zinc-blende GaAs (F-43m) by HSE06+D3 → net moment 0.00 μB per atom
Fr₂PdH₆ (Fm3̄m, cubic) by DFT-r2SCAN → hole mass (harmonic mean over directions) 1.772 m_e
(112) ordered ZnSe₀.₅S₀.₅ surface (P4̄m2, tetragonal), top layer Zn₂SeS, then Zn₂SeS, from the bulk band edges by DFT-HSE06 → surface electron affinity 3.70 eV
HoNiAl4 (Cmcm) by DFT-r2SCAN → elastic constant (C44) 57.6 GPa, elastic constant (C55) 90.7 GPa, elastic constant (C66) 74.4 GPa
CuCd2GaTe4 (I-42m) by r²SCAN+rVV10 → lattice thermal conductivity along a at 300 K by the Boltzmann equation in r2SCAN 4.53 W/(m K), lattice thermal conductivity along b at 300 K by the Boltzmann equation in r2SCAN 4.53 W/(m K), lattice thermal conductivity along c at 300 K by the Boltzmann equation in r2SCAN 3.80 W/(m K), free path beyond which half of the heat is carried at 300 K by the Boltzmann equation in r2SCAN 94.3 nm, mean lattice thermal conductivity with one isotope of each element at 300 K by the Boltzmann equation in r2SCAN 4.34 W/(m K), share of the heat-carrying phonons' scattering that is by four-phonon collisions at 300 K by the Boltzmann equation in r2SCAN 19.0 %
Mg₂Pd₃Ga₂ (C2/m, monoclinic) by DFT-r2SCAN → absorption of a small sphere in water (400 to 700 nm) 25 μm²/μm³, absorption of a small sphere in water (700 to 1350 nm) 3.9 μm²/μm³
K₃AuSe₂ (R3̄c, rhombohedral), at 300 K by r²SCAN+rVV10 → lattice thermal conductivity 1.3 W/(m K), isotopically pure lattice thermal conductivity 1.3 W/(m K), lattice thermal conductivity in 100 nm grains 0.92 W/(m K), lattice thermal diffusivity 1.1 mm²/s, isochoric heat capacity 1.19 MJ/(m³ K), heat capacity weighted anharmonic linewidth percent of frequency 3.4
rock-salt SrS (Fm-3m), Cr on Sr's site by r²SCAN+rVV10 with HSE06 band edges → zero phonon line (electron capture at charge +1) 1.78 eV, mean phonon energy (electron capture at charge +1) 25 meV
I (P2/c, monoclinic) by DFT (LDA) → volume 38.1 Å³ per atom [expt.: I (Cmce): volume 42.63 Å³/atom (diffraction)]
ordered Cd₀.₂₅Zn₀.₇₅Te (P4̄3m, cubic) by HSE06+D3 → energy of formation -0.51 eV per atom
BaMnF₅ (P2₁2₁2₁, orthorhombic) by r²SCAN+U and HSE06 → highest polar longitudinal frequency 659 cm-1
Rb₄Mg₃H₁₀ (Cmce, orthorhombic), vacancy on the Mg sublattice, site 4a at 0 0 0, in equilibrium with the phases into which the crystal would decompose by r²SCAN with HSE06 band edges → formation energy with Fermi level at valence band top (charge +2) -1.64 eV, formation energy with Fermi level at valence band top (charge +1) 1.27 eV, formation energy with Fermi level at valence band top (charge 0) 2.26 eV, formation energy with Fermi level at valence band top (charge -2) 8.16 eV
GaN–a-Lu₀.₈Si₀.₂O₁.₆ interface by r²SCAN with hybrid band edges (remark: a learned potential made the glass; this method failed a lab check: barrier for electrons) → electron barrier 1.908 eV
SiSe₂ (P2₁/c, monoclinic), vacancy on the Se sublattice, site 4e at 0.49 0.19 0.73 by r²SCAN+rVV10 with HSE06 band edges → transition level above valence band (+2/0) 0.22 eV, transition level below conduction band (+2/0) 3.02 eV, transition level above valence band (0/-1) 2.65 eV, transition level below conduction band (0/-1) 0.60 eV, transition level above valence band (-1/-2) 3.00 eV, transition level below conduction band (-1/-2) 0.24 eV
Cd(0001) [P6₃/mmc]/CaZn₂P₂(0001) [P3̄m1] interface by r²SCAN+rVV10 (remark: this method failed a lab check: work of separation) → work of separation 0.73 J/m²
Mg7Zn3 (C2/m) by DFT-r2SCAN → plasma frequency 6.85 eV, rms Fermi velocity 10.2 ×10⁵ m/s, resistivity times mean free path 11.2 ×10⁻¹⁶ Ω m², lowest plasma frequency 6.51 eV, highest plasma frequency 7.07 eV, resistivity times mean free path along best axis 10.6 ×10⁻¹⁶ Ω m²